Simulation summary

tetragonal Ba2AgIn3Ga4 (P-4m2) by r2SCAN → permittivity at 633 nm (ε1) -0.80, permittivity at 633 nm (ε2) 25
orthorhombic Au7AgPdSn3 (Imm2) by HISS → theoretical band gap 0.0 eV
Rb3TlNd4Te8 (R-3m) by HSE06 (remark: 4f levels left out) → theoretical band gap 1.9 eV
tetragonal TiVMnN (I4mm) by r2SCAN → magnetic moment 0.2 μB per atom
orthorhombic MgFeInO4 (Imma) by r²SCAN+U → elastic constant (C11) 260 GPa, elastic constant (C12) 102 GPa, elastic constant (C13) 124 GPa, elastic constant (C22) 288 GPa, elastic constant (C23) 133 GPa, elastic constant (C33) 252 GPa
Pb2CSn (Ama2), +0.5% biaxial strain in the (001) plane by r2SCAN → theoretical band gap 0.0 eV
AgAlSe2 (P3m1) by r2SCAN → elastic constant (C11) 108 GPa, elastic constant (C12) 46.1 GPa, elastic constant (C13) 42.9 GPa, elastic constant (C33) 155 GPa, elastic constant (C44) 14.6 GPa, elastic constant (C14) -3.9 GPa
orthorhombic Bi(SO4)F (Pnma) by r2SCAN → r2SCAN gap without the coupling 4.87 eV
filled skutterudite PrFe4P12 by r2SCAN → permittivity at 633 nm (ε1) 24, permittivity at 633 nm (ε2) 14
rhombohedral PtNi (R-3m), FM ordering by PBEsol → formation energy 0.0 eV per atom; vs experimental value: PtNi (P4/mmm): formation enthalpy = -19 kJ/mol (298 K, calorimetry)
C12H12Ag2CoN8 (P-421c) by r²SCAN+rVV10 → rms displacement along one axis at 298 K (Ag) 0.143 Å, rms displacement along one axis at 298 K (Co) 0.118 Å, rms displacement along one axis at 298 K (C) 0.146 Å, rms displacement along one axis at 298 K (N) 0.140 Å, rms displacement along one axis at 298 K (H) 0.215 Å
monoclinic Mn7CrO16 (P2/m) by r²SCAN+U → nearest neighbours (Mn–O) 1.90 Å, nearest neighbours (Cr–O) 1.92 Å
tetragonal Zr5Ni4Al (P4/m) by r2SCAN → interband ε2 (3 eV) 18, interband ε2 (5 eV) 7.9
trigonal CsNaPaBr6 (P-31c) by HSE06 → theoretical least direct gap 3.39 eV
cubic platinum ditelluride (Fd-3m) by PBEsol (remark: without LO-TO splitting) → highest zone-center phonon 179 cm⁻¹
trigonal BaCaAg2Zn2 (P-3m1) by r2SCAN → nearest neighbours (Ag–Zn) 2.69 Å, nearest neighbours (Ca–Zn) 3.14 Å, nearest neighbours (Ba–Ag) 3.63 Å
cubic Au3VTe4 (P-43m) by r²SCAN+rVV10 → distance to the next valence band 0.00 eV
orthorhombic Y2ZnS (Cmcm) by r2SCAN → electrons per atom (filled shells, Y 4d) 2.3, band centre from the Fermi level (filled shells, Y 4d) -2.41 eV, electrons per atom (filled shells, Zn 3d) 9.9, band centre from the Fermi level (filled shells, Zn 3d) -7.23 eV, electrons per atom (filled shells, S 3p) 4.7, band centre from the Fermi level (filled shells, S 3p) -5.20 eV
orthorhombic La12AlGe5 (Immm) by r2SCAN → electrons per atom (filled shells, La 5d) 2.1, band centre from the Fermi level (filled shells, La 5d) -1.38 eV, electrons per atom (filled shells, La 4f) 0.1, band centre from the Fermi level (filled shells, La 4f) -1.12 eV, electrons per atom (filled shells, Al 3p) 2.3, band centre from the Fermi level (filled shells, Al 3p) -1.05 eV
monoclinic Zn4GaAl5 (C2/m) by r2SCAN → states at the Fermi level 0.37 per eV per atom
Cr3Fe3GeAs2 (P-62m) by r2SCAN → shear modulus 61.3 GPa, Young's modulus 150 GPa, Poisson ratio 0.22, density 7.08 g/cm³, hydrostatic bulk modulus 89.0 GPa, universal anisotropy index 0.02
tetragonal V2Sn (I4/mmm) by mBEEF → density of states within about 0.2 eV of the Fermi level 0.653 states/eV per atom, mean Fermi velocity 3.191 10⁵ m/s
orthorhombic KH2SI (Pmma) by r²SCAN+rVV10 → electron mass within layers 0.47 m_e, electron density of states mass 0.43 m_e, effective density of conduction states at 300 K 7.1e+18 per cm³, distance to the next conduction band 0.79 eV, hole mass 1.9 m_e, hole mass within layers 3.1 m_e
La7As5P (Cmcm) by r²SCAN+rVV10 → formation energy -1.7 eV per atom
monoclinic BaTiV2O8 (C2/m) by r2SCAN → elastic constant (C11) 63.5 GPa, elastic constant (C12) 41.4 GPa, elastic constant (C13) 27.7 GPa, elastic constant (C22) 167 GPa, elastic constant (C23) 54.8 GPa, elastic constant (C33) 110 GPa
trigonal NaLiSi4N6 (P31) by r2SCAN → formation energy -1.2 eV per atom
Ca4NiSn8 (Pmm2) by r2SCAN → mean Bader charge (Ca) 1.34 e, mean Bader charge (Ni) -0.63 e, mean Bader charge (Sn) -0.59 e
orthorhombic Sr3In2P4 (Pnnm), T = 300 K by r²SCAN+rVV10 → frequency below which heat is carried in 100 nm grains (50%) 58 cm-1, frequency below which heat is carried in 100 nm grains (90%) 131 cm-1
monoclinic Y2ScAu6 (C2/m) by r2SCAN → interband ε2 (3 eV) 10, interband ε2 (5 eV) 8.7
P63/mmc Ti(10-11) on Pnma SrRuO3(010) by r²SCAN+rVV10 → shortest distance across 1.82 Å
monoclinic RhCo6 (C2/m) by r2SCAN → formation energy 0.0 eV per atom
monoclinic Cs2BaPbBr6 (P21/c) by r²SCAN+rVV10 → electrons per atom (filled shells, Cs 5p) 6.0, band centre from the valence band top (filled shells, Cs 5p) -6.82 eV, electrons per atom (filled shells, Ba 5p) 6.0, band centre from the valence band top (filled shells, Ba 5p) -11.39 eV, electrons per atom (filled shells, Pb 6s) 2.0, band centre from the valence band top (filled shells, Pb 6s) -6.08 eV